Calculated properties

Y4AsSb2Se (space group Cmmm) / PET-OMat-S (machine-learned potential) / volume per atom: 27.3 A^3/atom
O6ScY3 (space group Ia-3, cubic) / r2SCAN / volume per atom: 14.2 A^3/atom
C10H2Cl2O2S2 (space group P21/c, monoclinic), at 2 gigapascals / rVV10 / volume per atom: 12.5 A^3/atom; vs experiment: C10H2Cl2O2S2 (P21/c) at ambient pressure: volume 14.55 Å³/atom (100 K, diffraction)
IO6PtRb (space group P312, trigonal), +1.6% (11-20) biaxial strain / r2SCAN / volume per atom: 17.0 A^3/atom
S6Se4Sn4V (space group P3m1, trigonal) / rVV10 / volume per atom: 23.9 A^3/atom
Ti3Pt4 (space group I4/mmm), -1.6% uniaxial strain along [100] / BEEF-vdW / volume per atom: 16.3 A^3/atom
As3Hf8PPd4 (space group Cm, monoclinic) / PBEsol / volume per atom: 18.0 A^3/atom
1T-Se2Zr / revTPSS / volume per atom: 26.0 A^3/atom
Pt3S3SeTe2 (space group P3m1, trigonal), +1.2% (0001) biaxial strain / HSE06+D3(BJ) / volume per atom: 19.0 A^3/atom
Cd3STe2 (space group Imm2, orthorhombic) / BEEF-vdW / volume per atom: 33.4 A^3/atom
Ta55Sb8Se10 (space group I4/mmm) / r2SCAN / volume per atom: 19.6 A^3/atom
Ga6Mg2N (space group Fm-3m, cubic) / r2SCAN / volume per atom: 17.6 A^3/atom
Cl6CsMnRh (space group P312, trigonal) / r2SCAN+U+rVV10 / volume per atom: 29.8 A^3/atom
BiSiTe3 (space group P-31m) / HSE06+D3 / volume per atom: 31.0 A^3/atom
AgCsSnTe3 (space group C2/c, monoclinic) / r2SCAN+rVV10 / volume per atom: 39.1 A^3/atom
As2In4NSb (space group R3m, rhombohedral), [0001] axis strained uniaxially by -3% / PBEsol / volume per atom: 25.9 A^3/atom